Calculated properties

According to r2SCAN, tetragonal PaGa3 (I4/mmm) has a net magnetic moment μ of 0.0 μB/atom.
At the PBEsol level, rhombohedral ordered CdSe0.5Te0.5 (R3m) shows a compression modulus of 46 GPa.
At the r2SCAN+rVV10 level, tetragonal Ac2MnO4 (I4/mmm) shows a calculated density of 8.43 g cm⁻³, a decomposition energy (negative if stable) of 93 meV per atom and a cohesion energy of 6.34 eV atom⁻¹.
According to r2SCAN, MoP2 (Cmc21) (wavelength: 633, thickness: 10) has a C* (CIE L*C*h) of 1, a solar absorption efficiency of a flat surface of 54 %, a visible light transmission (VLT) at 10 nm film thickness of 21 %, a width of the energy window where the principal components of Re ε differ in sign of 0.03 eV and a reflectance difference between polarizations at 633 nm of 7 points.
At the r2SCAN level, Na3B4N5 (P-6) shows a calculated density of 1.92 g cm⁻³, a decomposition energy (negative if stable) of 101 meV per atom and a cohesion energy of 5.24 eV atom⁻¹.
At the r2SCAN level, tetragonal Ti6Pd2Cd (I4/mmm) shows a shear modulus of 56 GPa and a Young's modulus of 148 GPa.
According to G0W0 from r2SCAN, tetragonal ordered Cd0.5Zn0.5S2C2N2 (I-4) has a calculated difference between the direct and fundamental G0W0 band gaps without excitonic effects of 0.18 eV.
At the r2SCAN level, hexagonal LiAuGe (P6_3/mmc) shows a lowest Γ-point phonon frequency excluding acoustic modes (imaginary reported as negative) of -32.61 cm^-1.
According to PBEsol, the orthorhombic Ba3Al2Si2 (010) surface (Immm) (7.5 Å thick) has an avg. NN distance r_NN of 2.896 angstrom, a height difference between the highest and lowest nuclei in the film of 5.365 angstrom and a minimum nearest-neighbour distance of 2.494 angstrom.
At the r2SCAN level, hexagonal KHgPb (P6_3/mmc) shows an E_f of -0.2 eV atom⁻¹.
According to RPBE against the same mixture, tetragonal Hf2PdH2 (I4/mmm) (compare: mixture) has an E_RPBE(compound) − E_RPBE(competing-phase mixture) of 37 meV per atom.
At the WC level, a Mn atom occupying a Ni lattice site in rhombohedral Co3NiSi4 (R3) (1/4 substitution) shows an average DOS within approximately ±0.4 eV of the Fermi level of 0.360 states/eV per atom.
At the r2SCAN+rVV10 level, tetragonal BaPb3Se4 (I4/mmm) shows an electron DOS mass of 0.36 m_0, a lightest principal electron mass of 0.14 m_0, a largest principal value of the conduction-band effective mass tensor of 0.70 m_0, a splitting between the lowest and next conduction bands at the conduction band minimum of 0.19 eV, a m*_DOS,h of 0.31 m_0 and a minimum eigenvalue of the hole effective-mass tensor of 0.20 m_0.
Experimentally, MgSe (zincblende, F-43m) has a band gap of 4.0 eV. At the revTPSS level, NiAs-type MgSe shows a calculated lowest direct band-gap energy E_dir of 2.721 eV.
According to VASP (PBEsol), WS2 with 5% MoS2, doped with 10^20.25 cm⁻³ Nb, grown at 900 °C with anion share 0.7 (remark: an upper limit) has a log10 of the compensating charge concentration in cm⁻³ of 12.
At the HSE06@PBE level, trigonal ZnH2O2 (P-3m1) shows a calculated electronic band gap of 4.6 eV.
According to r2SCAN+rVV10 fit to orders, hexagonal Ni2SeBr2 (P6_3/mmc) (transition: Néel) has a Weiss temperature θ from a fit to spin-configuration energies of -787 K, a magnon band width W_mag (fit to spin configurations) of 250 meV and a magnon speed from a fit to the energies of magnetic configurations of 80.3 km/s.
As measured, unstrained PdTe (P63/mmc) has a band gap of 0 eV (a metal, no gap). According to r2SCAN, kotulskite (PdTe) (P6_3/mmc) ((0001)-plane biaxial strain: -1.5%) has a calculated electronic band gap of 0.0 eV.
At the revPBE+D3(BJ) level, rhombohedral ordered AlAs0.5Sb0.5 (R3m) (+2.4% biaxial (10-10) strain at constant perpendicular cell length) shows a lowest Γ-point phonon frequency excluding acoustic modes (imaginary reported as negative) of 61.80 cm^-1.
At the r2SCAN, harmonic level, RaAcPt2 (P21/m) shows a lowest zone-centre optical mode frequency calculated with r2SCAN (negative if imaginary) of 42 cm^-1, a r2SCAN wavenumber of the highest optical mode at Γ excluding the non-analytical term of 112 cm^-1, a lowest r2SCAN vibrational frequency among modes that double the unit cell (negative for an imaginary mode) of 22 cm^-1, a r2SCAN imaginary soft-mode frequency (most negative value, 0 if none) of 0 cm^-1, a maximum phonon energy ħω_max (r²SCAN) of 116 cm^-1 and a mean phonon wavenumber at the r²SCAN level of 67 cm^-1.
In the lab, BaMnO3 (hexagonal, P63/mmc) shows an ordered moment of 3 μB (for Mn, 1.8 K). At the r2SCAN level, rhombohedral BaMnO3 (R-3m) shows a largest site-resolved magnetic moment of 2.45 μB, a volume magnetization μ_0M of 0.00 T and an energy advantage of parallel spin alignment over the best alternative arrangement of -81.6 meV per magnetic atom.
At the r2SCAN level, monoclinic CsSb3F10 (Cm) shows a mean atomic volume of 20 Å³/atom.
According to rev-vdW-DF2, an isolated sheet of tetragonal SnO (thickness of 2 layers) has a cleaving energy of 0.4 J/m^2.
According to PBEsol, rhombohedral ordered In0.5Ga0.5N (R3m) has a compression modulus of 155 GPa.
At the r2SCAN level, hexagonal MoRu5 (P-6m2) shows a product of resistivity and electron mean free path along the c direction of 5.809 10⁻¹⁶ Ω m².
At the r2SCAN level, rhombohedral Al2SnAs2Se (R3m) shows a net magnetic moment μ of 0.0 μB/atom.
According to PET-OMAD-S (machine-learned potential), xenotime-type LuAsO4 has an elastic stiffness c44 of 46.04 GPa, a ν (Hill average) of 0.298, a longitudinal wave velocity of the polycrystalline aggregate of 5.368 km/s, a shear sound speed (polycrystalline) of 2.882 km/s and a Debye temperature from elastic constants of 406.9 K.
At the MEAM (force field) level, AlN (at 4 gigapascals) shows a lowest Γ-point phonon frequency excluding acoustic modes (imaginary reported as negative) of 195.7 cm^-1.
Measurements on PdAs2O6 (P-31m) find an ordered moment of 1.92 μB (for Pd, 5 K, neutron powder diffraction). According to HSE06, trigonal PdAs2O6 (P-31m) has a largest site-resolved magnetic moment of 1.44 μB, a volume magnetization μ_0M of 0.00 T and an energy advantage of parallel spin alignment over the best alternative arrangement of -29 meV per magnetic atom.
Measurements on Ir (Fm-3m) find a C44 of 256 GPa (single crystal, 300 K), a Poisson's ratio of 0.26 (fcc, 293 K), a longitudinal speed of sound of 5.416 km/s (cubic, 0 K) and a transverse speed of sound of 3050 m/s (fcc). Measurements on Ir (Fm-3m) find a product of resistivity and mean free path of 3.8 10⁻¹⁶ Ω m² (film, 295 K, by Fuchs' model, Fuchs-Sondheimer fit of resistivity against thickness). According to PBEsol, Ir has an elastic stiffness c44 of 285.8 GPa, a polarization-averaged intraband plasma energy of 10.74 eV, a ρ_0λ averaged over transport directions of 3.680 10⁻¹⁶ Ω m², a ν (Hill average) of 0.238, a longitudinal wave velocity of the polycrystalline aggregate of 5.609 km/s and a shear sound speed (polycrystalline) of 3.290 km/s.
Experimentally, Tl3TaS4 (I-43m) has a volume of 28.20 Å³/atom (diffraction). According to r2SCAN+rVV10, cubic Tl3TaS4 (I-43m) has a mean atomic volume of 28 Å³/atom.
At the r2SCAN level, Li3LuF6 (Cmc21) shows a mean atomic volume of 11 Å³/atom.